DFT results

Formula, Space group, System, Method, Magnetic moment [μB/atom], measured
Mg2MnCdSeTe3, #6, same cell size and shape as Mg2CdHgSeTe3, DFT-LDA, 0.6, -
bismuth iron iridium oxide (BiFeIrO6), #163, -, r²SCAN+U, 0.1, -
FeGa2Se2S2, C2, -, r²SCAN, 0.0, -
FePt5 intermetallic, #123, -, r²SCAN, 0.8, -
Bi2CrO6, P42/mnm, -, r²SCAN, 0.0, -
uranium copper phosphide (UCuP2), #129, -, r²SCAN, 0.6, "UCuP2 (I4/mmm): net moment 0.245 μB/atom (by magnetic measurements, on a single crystal)"
Sr2Fe(PO4)3, #15, -, r²SCAN+U, 0.0, -
Co2PtNi3 intermetallic, #166, -, DFT-LDA, 0.9, -
Cs2NaPuCl6, I4/m, -, r²SCAN+rVV10, 0.5, -
Ca2Ir2Zn, C2/c, -, r²SCAN, 0.1, -
sodium yttrium nickel hydride (NaYNiH6), #216, -, r²SCAN, 0.0, -
yttrium bismuth oxide (YBiO3), #161, -, HSE, 0.0, -
full-Heusler HfCo2Ga, -, -, HSE12, 0.8, saturation moment per atom 0.15 μB
Zr2VS4Te2, #8, +4.5% [010]/[001] shear strain, HSE06+D3(BJ), 0.2, -
magnesium gallium oxide (MgGa2O2), #164, -, r²SCAN, 0.0, -
FeVO2(OH)2, #6, -, r²SCAN+U, 0.4, -